Calculated properties

DFT-r2SCAN run on Ba2LuCu3O6 (P4/mmm) finished: antiferromagnetic transition temperature = 221 K, magnetic ordering temperature in the mean-field approximation = 379 K, θCW = -330 K, magnon bandwidth W = 453 meV, maximum magnon propagation speed = 140 km s⁻¹, spin-wave velocity along the slowest direction = 7.2 km s⁻¹
DFT-r2SCAN run on Gd5O4(SeO3)2Cl3 (C2/m, No. 12) finished: antiferromagnetic transition temperature = 3.2 K, magnetic ordering temperature in the mean-field approximation = 10 K, θCW = -16 K, magnon bandwidth W = 0.80 meV, maximum magnon propagation speed = 0.10 km s⁻¹
r2SCAN+U run on Rb4Ni3F10 (I4/mmm, No. 139) finished: antiferromagnetic transition temperature = 123 K, magnetic ordering temperature in the mean-field approximation = 213 K, θCW = -222 K, magnon bandwidth W = 58 meV, maximum magnon propagation speed = 21 km s⁻¹
r2SCAN+U run on Co2P3O10 (C2/c, No. 15) finished: antiferromagnetic transition temperature = 63 K, magnetic ordering temperature in the mean-field approximation = 175 K, θCW = 82 K, magnon bandwidth W = 44 meV, maximum magnon propagation speed = 7.4 km s⁻¹
r2SCAN+U run on MgGe4V2O12 (P1, No. 1) finished: antiferromagnetic transition temperature = 5.8 K, magnetic ordering temperature in the mean-field approximation = 14 K, θCW = -5.7 K, magnon bandwidth W = 3.9 meV, maximum magnon propagation speed = 1.1 km s⁻¹, spin-wave velocity along the slowest direction = 0.68 km s⁻¹
DFT-r2SCAN run on BaYMnSe4 (P-1) finished: antiferromagnetic transition temperature = 109 K, magnetic ordering temperature in the mean-field approximation = 242 K, θCW = -285 K
r2SCAN+U run on double perovskite Ba2MnMoO6 finished: antiferromagnetic transition temperature = 11 K, magnetic ordering temperature in the mean-field approximation = 21 K, θCW = -73 K, magnon bandwidth W = 4.9 meV [experiment: Néel temperature 9.37 K (for Mn, of the Mn moments, though 7.9 K by muon spin relaxation, by neutron diffraction, on a powder)]
r2SCAN+U+rVV10 run on CoMoPoO6 (P2_12_12, No. 18) finished: antiferromagnetic transition temperature = 21 K, magnetic ordering temperature in the mean-field approximation = 53 K, θCW = -59 K
r2SCAN+U run on CoGeO3 (R-3, No. 148) finished: antiferromagnetic transition temperature = 31 K, magnetic ordering temperature in the mean-field approximation = 44 K, θCW = 5.7 K, magnon bandwidth W = 12 meV, maximum magnon propagation speed = 2.1 km s⁻¹, spin-wave velocity along the slowest direction = 1.3 km s⁻¹ [experiment: CoGeO3 (monoclinic, C2/c): Curie-Weiss temperature -14 K; CoGeO3 (phase not stated): Néel temperature 41 K]
r2SCAN+U+rVV10 run on TiOBr (Pmmn) finished: antiferromagnetic transition temperature = 11 K, magnetic ordering temperature in the mean-field approximation = 42 K, θCW = -23 K
r2SCAN+U+rVV10 run on VF4 (Pmna, No. 53) finished: antiferromagnetic transition temperature = 14 K, magnetic ordering temperature in the mean-field approximation = 34 K, θCW = -33 K, magnon bandwidth W = 18 meV, maximum magnon propagation speed = 7.1 km s⁻¹
DFT-r2SCAN run on FrRuF6 (R-3m, No. 166) finished: antiferromagnetic transition temperature = 2.8 K, magnetic ordering temperature in the mean-field approximation = 3.8 K, θCW = -4.0 K, magnon bandwidth W = 0.67 meV, maximum magnon propagation speed = 0.34 km s⁻¹